Hf2VC3 (P-3m1), (10-10) surface, 8.2 Å film by PBEsol+DMFT => electronic heat capacity coefficient γ 7.494 mJ/(mol K²)
RuWMoO8 (Cm), -1.5% biaxial strain in the (100) plane by PBEsol+DMFT => electronic heat capacity coefficient γ 9.03 mJ/(mol K²)
Ni3Co4Pt (No. 25) by PBEsol+DMFT => electronic heat capacity coefficient γ 146.80 mJ/(mol K²)
AlCo4W (No. 164), (10-10) face, 4.0 Å slab by PBEsol+DMFT => electronic heat capacity coefficient γ 81.66 mJ/(mol K²)
GaNb2C (No. 160) by PBEsol+DMFT => electronic heat capacity coefficient γ 4.508 mJ/(mol K²)
Nb2Ru (P-3m1) by PBEsol+DMFT => electronic heat capacity coefficient γ 3.747 mJ/(mol K²)
PtPdS2 (No. 47) by PBEsol+DMFT => electronic heat capacity coefficient γ 0.764 mJ/(mol K²)
Al3Co2Ru (No. 123) by PBEsol+DMFT => electronic heat capacity coefficient γ 5.994 mJ/(mol K²)
InNi2PdSb (No. 156), (11-20) face, 4.2 Å slab by PBEsol+DMFT => electronic heat capacity coefficient γ 14.865 mJ/(mol K²)
Co4CuAg (P4/mmm), 1 + 1 superlattice by PBEsol+DMFT => electronic heat capacity coefficient γ 145.20 mJ/(mol K²)
Rh4W (No. 139) by PBEsol+DMFT => electronic heat capacity coefficient γ 13.645 mJ/(mol K²)
Pd3Se2 (R32) by PBEsol+DMFT => electronic heat capacity coefficient γ 5.110 mJ/(mol K²)
AlFe2S2 (No. 139) by PBEsol+DMFT => electronic heat capacity coefficient γ 4.390 mJ/(mol K²)
VScB4 (No. 71) by PBEsol+DMFT => electronic heat capacity coefficient γ 2.772 mJ/(mol K²)
ordered Hf0.5Zr0.25Ti0.25N (No. 47) by PBEsol+DMFT => electronic heat capacity coefficient γ 1.922 mJ/(mol K²)
A15 GaV3 (No. 223) by PBEsol+DMFT => electronic heat capacity coefficient γ 31.708 mJ/(mol K²); vs observed: Sommerfeld coefficient 96.8 mJ/(mol K²)
CrW (No. 129), (001) face, 6.0 Å slab by PBEsol+DMFT => electronic heat capacity coefficient γ 7.986 mJ/(mol K²)
A15 IrTi3 by PBEsol+DMFT => electronic heat capacity coefficient γ 18.880 mJ/(mol K²); vs observed: Sommerfeld coefficient 22.48 mJ/(mol K²) (from the heat capacity, on a polycrystal)
HfCoAl5 (P4/mmm) by PBEsol+DMFT => electronic heat capacity coefficient γ 6.146 mJ/(mol K²)
SiPd2 (No. 139), sheared by +3.38% between the [100] and [001] axes by PBEsol+DMFT => electronic heat capacity coefficient γ 2.064 mJ/(mol K²); vs observed: unstrained SiPd2 (P-62m): Sommerfeld coefficient 1.659 mJ/(mol K²) (low-temperature specific heat)
CoZrLiSi (No. 131) by PBEsol+DMFT => electronic heat capacity coefficient γ 7.708 mJ/(mol K²)
AlPtNiTi (No. 216) by PBEsol+DMFT => electronic heat capacity coefficient γ 9.876 mJ/(mol K²)
Co3Si (Pm-3m), (111) surface, 11.9 Å film by PBEsol+DMFT => electronic heat capacity coefficient γ 46.88 mJ/(mol K²)
RhW (No. 51) by PBEsol+DMFT => electronic heat capacity coefficient γ 3.486 mJ/(mol K²)